When V3KO8 (space group #11) is calculated with r2SCAN + spin-orbit coupling, the SOC-corrected r2SCAN band gap is 2.31 eV. In the lab, it shows a band gap of 1.91 eV (powder, diffuse reflectance).
We ran r2SCAN + spin-orbit coupling on half-Heusler SnPtTi (space group #216) and found that its SOC-corrected r2SCAN band gap is 0.87 eV.
When Rb2Hf6O13 (space group C2/m) is calculated with r2SCAN + spin-orbit coupling, the SOC-corrected r2SCAN band gap is 5.17 eV.
We ran r2SCAN + spin-orbit coupling on SnFeW (space group #216) and found that its SOC-corrected r2SCAN band gap is 0.40 eV.
When Li6NBr3 (space group #225) is calculated with r2SCAN + spin-orbit coupling, the SOC-corrected r2SCAN band gap is 2.80 eV.
When GaTl2KF6 (space group #225) is calculated with r2SCAN + spin-orbit coupling, the SOC-corrected r2SCAN band gap is 4.80 eV.
We ran r2SCAN + spin-orbit coupling on SrPd(PO4)2 (space group P-3) and found that its SOC-corrected r2SCAN band gap is 2.12 eV.
When Tl2K2P2S6 (space group #12) is calculated with r2SCAN + spin-orbit coupling, the SOC-corrected r2SCAN band gap is 2.55 eV.